composition & method & unit-cell volume [Å³] \\
\hline
AgInS2 (I-42d, 16 atoms per cell, X-ray diffraction) & experiment & 386.7 \\
HfO2 (fluorite, Fm-3m, 12 atoms per cell) & experiment & 134.2 \\
Li2Ti3Bi4O12 (Aea2, 84 atoms per cell, diffraction) & experiment & 965.2 \\
In2NiS4 (spinel structure, Fd-3m, 56 atoms per cell) & experiment & 1154 \\
PuNi2 (Cu2Mg type, Fd-3m, Z = 8, Ni-rich limit) & experiment & 360.2 \\
ZnCr2Se4 (cubic, Fd-3m, Z = 8) & experiment & 1139 \\
C6H5ClNO3 (P-1, Z = 2, 90 K, diffraction) & experiment & 318.9 \\
GaSb (F-43m, 8 atoms per cell, 298 K) & experiment & 226.4 \\
Sr3CrN4 (Pbca, 64 atoms per cell, 293 K, diffraction) & experiment & 1089 \\
Zr3Al2 (tetragonal, P42/mnm, 20 atoms per cell) & experiment & 409.8 \\
BiTeI (hexagonal layered polar ambient-pressure phase, P3m1, 3 atoms per cell, x-ray diffraction) & experiment & 111.8 \\
Cs2Li2GeO4 (P-1, 18 atoms per cell, diffraction) & experiment & 301 \\